DFT results

formula & symmetry & case & experiment & functional & remark & result \\
\hline
Sc$_2$AgIn$_3$ & Pmm2 & - & - & DFT (r2SCAN) & - & elastic stiffness constant C$_{11}$ 118 GPa; elastic stiffness constant C$_{12}$ 43.0 GPa; elastic stiffness constant C$_{13}$ 40.9 GPa; elastic stiffness constant C$_{22}$ 134 GPa; elastic stiffness constant C$_{23}$ 65.8 GPa; elastic stiffness constant C$_{33}$ 138 GPa \\
C$_{14}$H$_{26}$CoO$_{20}$S$_2$ & P-1 & - & - & r2SCAN+U+rVV10 shifted to the HSE06 gap & - & static index of refraction (electronic only) 1.68; high-frequency dielectric constant ε$_∞$ 2.82; refractive index n (λ = 589 nm) 1.72; birefringence Δn at long wavelengths 0.264; birefringence (λ = 589 nm) 0.302; V$_d$ 24 \\
VCr$_2$Ni$_9$ & P4/mmm & - & - & DFT (r2SCAN) & - & ε$_2$ at 0.5 eV excluding the intraband (Drude) term 113; ε$_2$ at 0.75 eV excluding the intraband (Drude) term 66; ε$_2$ at 1 eV excluding the intraband (Drude) term 47; ε$_2$ at 1.25 eV excluding the intraband (Drude) term 44; ε$_2$ at 1.5 eV excluding the intraband (Drude) term 42; ε$_2$ at 2 eV excluding the intraband (Drude) term 38 \\
La$_3$Pt$_2$In$_3$ & P-62m & - & - & DFT (r2SCAN) & - & ε$_2$ at 0.5 eV excluding the intraband (Drude) term 69; ε$_2$ at 0.75 eV excluding the intraband (Drude) term 50; ε$_2$ at 1 eV excluding the intraband (Drude) term 39; ε$_2$ at 1.25 eV excluding the intraband (Drude) term 36; ε$_2$ at 1.5 eV excluding the intraband (Drude) term 29; ε$_2$ at 2 eV excluding the intraband (Drude) term 13 \\
BaMnSbF & P4/nmm & - & - & r2SCAN+rVV10 & without LO-TO splitting & highest-frequency Γ mode without LO–TO splitting 251 cm-1 \\
La$_4$YN$_5$ & I4 & electron transport & - & HSE06 + spin-orbit coupling & - & maximum power factor divided by relaxation time at 300 K 3.3 ×10¹⁰ W/(m K² s); maximum power factor divided by relaxation time at 600 K 8.9 ×10¹⁰ W/(m K² s); maximum power factor divided by relaxation time at 900 K 16 ×10¹⁰ W/(m K² s) \\
Mg$_2$AuInSe$_4$ & I-42m & - & - & DFT (r2SCAN) & - & powder SHG coefficient 3.82 pm/V; largest second-harmonic generation d coefficient for all-parallel polarisations 5.22 pm/V; Miller's delta 0.021 pm/V \\
Ba$_3$Sr$_3$In$_2$Ga & P-62m & - & - & DFT (r2SCAN) & - & abs(C$_Q$) for Sr 38.5 MHz; max. NQR freq. (Sr) 6.42 MHz; In-site V$_{zz}$ 9.48 ×10²¹ V/m²; (V$_{xx}$ − V$_{yy}$)/V$_{zz}$ at the In site 0.00; abs(C$_Q$) for In 177 MHz; max. NQR freq. (In) 29.5 MHz \\
thulium oxide iodide (TmOI) & P4/nmm & $\mathrm{Vac_{Tm}}$ & - & r2SCAN+rVV10 with HSE06 band edges & further charges may be stable; 4f levels left out & (−2/−3) thermodynamic transition level above the valence band edge 1.24 eV; (−2/−3) thermodynamic transition level below the conduction band edge 3.04 eV \\
La$_{11}$Y$_5$O$_{24}$ & C2 & - & - & r2SCAN shifted to the HSE06 gap & - & static index of refraction (electronic only) 1.93; high-frequency dielectric constant ε$_∞$ 3.73; refractive index n (λ = 589 nm) 1.97; birefringence Δn at long wavelengths 0.002; birefringence (λ = 589 nm) 0.003; V$_d$ 38 \\
Cs$_2$SnSeS$_2$ & C2/m & - & - & r2SCAN+rVV10 shifted to the HSE06 gap & - & index of refraction along b at a wavelength of 589 nm 2.00; RI at 589 nm (almost normal to the bc plane) 2.12; 589 nm refractive index for polarization 9° off the c-axis 2.20 \\
YIr$_4$Ge$_6$ & I-42m & - & - & DFT (r2SCAN) & - & N_4d(E$_F$) of Y in states/(eV·Y atom) 0.27; N_5d(E$_F$) of Ir in states/(eV·Ir atom) 0.16; N_4s(E$_F$) of Ge in states/(eV·Ge atom) 0.029; N_4p(E$_F$) of Ge in states/(eV·Ge atom) 0.17 \\
Pt$_5$PdS$_{12}$ & C2/m & - & - & rev-vdW-DF2 & - & effective mass of electrons 0.29 m_0 \\
Ba4Bi3FeO12 & Im-3m & - & - & r2SCAN+U & - & magnetic moment 0.21 Bohr magnetons per atom \\
ZnCo$_2$MnO$_4$ & Pmc2$_1$ & - & - & r2SCAN+U & - & magnetic moment 0.12 Bohr magnetons per atom \\
HgIn$_4$Sb$_4$Te & R3m & - & - & DFT (LDA) & doubtful: it includes the strain energy of another functional's geometry & E$_f$ -0.10 eV atom⁻¹ \\
Cs3Nb2Cl9 & P63/mmc & - & - & r2SCAN+rVV10 & - & m$_h$* (ab plane) 3.4 m_0; hole effective mass along the c axis 16 m_0 \\
RbSrRuO$_3$ & C2/m & - & - & DFT (r2SCAN) & - & mean local plus induced spin moment per Ru atom 2.66 μB \\
Fe$_2$CoGe & P4/mmm & +0.5% isotropic strain within the (100) plane & - & PET-OMat-S (machine-learned potential) & - & strain energy 0.205 meV/atom; average in-plane normal stress (+ tensile, − compressive) 0.514 GPa \\
NiB$_2$ & Pmmn & - & - & HISS & - & lowest zone-centre optic mode frequency (negative when imaginary) 124.3 cm-1 \\
Mn$_2$Co$_3$Ge & Cmmm & - & - & DFT (r2SCAN) & - & closest Co–Ge contact distance 2.41 angstrom; closest Mn–Co contact distance 2.46 angstrom \\
CoAl$_4$B$_2$O$_{10}$ & P2$_1$/c & - & - & r2SCAN+U & - & number of electrons in occupied 3d states per Co atom 7.2; mean energy of the filled cobalt 3d states measured from the valence band edge -2.32 eV; number of electrons in occupied 3p states per Al atom 0.7; mean energy of the filled aluminum 3p states measured from the valence band edge -4.86 eV; number of electrons in occupied 2p states per B atom 1.0; mean energy of the filled boron 2p states measured from the valence band edge -6.22 eV \\
Ba2Hf3S8 & C2/m & at 300 K & - & r2SCAN+rVV10 & - & median mean free path of heat-carrying phonons 57 nm; κ-weighted median phonon speed 2.1 km s⁻¹; median heat-carrier lifetime 24 ps \\
SrMg$_2$MoN$_4$ & Pmn2$_1$ & - & - & DFT (r2SCAN) & - & number of electrons in occupied 4d states per Mo atom 3.8; mean energy of the filled molybdenum 4d states measured from the valence band edge -3.32 eV; number of electrons in occupied 2p states per N atom 4.5; mean energy of the filled nitrogen 2p states measured from the valence band edge -1.79 eV \\
rubidium hexafluoroiridate(V) (RbIrF$_6$) & P-1 & - & - & r2SCAN shifted to the HSE06 gap & - & static index of refraction (electronic only) 1.66; high-frequency dielectric constant ε$_∞$ 2.76; birefringence Δn at long wavelengths 0.042; birefringence (λ = 589 nm) 1.087; direct absorption onset at α = 1 μm⁻¹ 2.01 eV; calculated absorption threshold measured from the band-gap energy 0.03 eV \\
SnP$_2$Se$_3$S$_3$ & R3 & T/K = 300 & - & r2SCAN+rVV10 & - & third-order anharmonic force in classically sampled thermal configurations as a percent of the harmonic force 17; four-phonon share of heat-carrying phonon scattering in per cent 8; coherences' conductivity κ$_C$ as a percentage of total lattice thermal conductivity 2 \\
monolayer MgAl$_2$S$_4$ stacked on monolayer PtTe$_2$ & - & - & - & r2SCAN+rVV10 & - & interface binding energy 12.6 meV/Å²; interlayer separation 3.77 angstrom; interface dipole Δ -0.127 eV \\
La$_3$Zn$_2$ & I4/mmm & - & - & DFT (r2SCAN) & - & elastic shear modulus 24 GPa; modulus of elasticity 59 GPa \\
AgNbO3 & R-3 & - & AgNbO3 (Pbcm): band gap 2.8 eV (polycrystal, UV-vis absorption); AgNbO3 (phase not stated): band gap 2.9 eV & hybrid DFT (HSE06) & - & calculated direct band gap 3.97 eV; calculated SOC-corrected band gap 3.85 eV \\
Ba$_4$SbS$_2$ & Cmcm & - & - & r2SCAN+rVV10 & - & saturation magnetization 0.043 T; spin polarization at E$_F$ 57 % \\
aluminum chloride oxide (AlOCl) & Pmmn & T/K = 600 & - & r2SCAN+rVV10 & - & lattice thermal conductivity 9.4 W m-1 K-1; isotope-pure lattice thermal conductivity (LTC) 9.5 W m-1 K-1; phonon thermal conductivity for a grain size of 100 nm 6.1 W m-1 K-1; lattice thermal diffusivity α$_L$ 3.6 mm²/s; isochoric volumetric heat capacity 2.59 MJ/(m³ K); anharmonic linewidth/frequency (heat-capacity-weighted, %) 4.2 \\
Sr$_4$RhTaO$_8$ & Cmmm & - & - & r2SCAN shifted to the HSE06 gap & - & a-axis refractive index at 589 nm 2.09; index of refraction along b at a wavelength of 589 nm 2.08; index of refraction along c at a wavelength of 589 nm 2.09 \\